According to r2SCAN+rVV10, Ag(NH3)Br (No. 11) has a magnetic moment of 0.0 μB per atom.
At the r2SCAN level, CaB2C2 (No. 140) shows a density of 2.70 g/cm³, an energy above competing phases of -71 meV/atom and a cohesive energy of 6.37 eV/atom.
At the r2SCAN+rVV10 level, NaAlF4 (No. 63) shows a volume of 12 Å³ per atom. Measurements on NaAlF4 (Cmcm) find a volume of 11.86 Å³/atom (293 K, diffraction).
According to PBEsol, ε-FeSi (P213) has a longitudinal speed of sound in a polycrystal of 8.253 km/s, a transverse speed of sound in a polycrystal of 4.840 km/s and an elastic Debye temperature of 725.1 K. Measurements on it find a Debye temperature of 680 K (B20, from elastic constants).
At the r2SCAN level, body-centered cubic W (biaxial ε∥ = -1%, (001) plane) shows a volume of 16 Å³ per atom. When unstrained W (Im-3m) is measured, the volume is 15.85 Å³/atom (diffraction).
According to r2SCAN, NaAcS2 (No. 156) has a magnetic moment of 0.0 μB per atom.
According to HSE06, NaSnP (No. 186) has a calculated band gap of 1.1 eV. In the lab, NaSnP (P63mc) shows a band gap of 0.95 eV (powder, diffuse reflectance).
At the r2SCAN level, SrCuN (No. 131) shows a density of 5.28 g/cm³, a cohesive energy of 4.01 eV/atom and a states at Fermi level of 0.021 per eV per atom.
According to r2SCAN, LiCrTc2O6 (No. 146) has a density of 5.72 g/cm³ and a cohesive energy of 5.39 eV/atom.
According to r2SCAN, FeNi3C (No. 221) has a formation energy of 0.2 eV per atom.
According to r2SCAN+rVV10, K6CoSe4 (P63mc) has a volume of 31 Å³ per atom.
According to HSEsol, K2LiScP2 (No. 49) has a calculated band gap of 1.9 eV.